1. Ge2Si (P21): DFT-HSE06 V/N 20 Å^3/atom
2. Sr3CaCl4F4 (P4mm): DFT-r2SCAN V/N 19 Å^3/atom
3. AlPdSc2 (P4/mmm): DFT-r2SCAN V/N 19 Å^3/atom
4. Ir (R-3m): DFT-r2SCAN V/N 14 Å^3/atom [experimental value: Ir (Fm-3m): volume = 14.15 Å³/atom (diffraction)]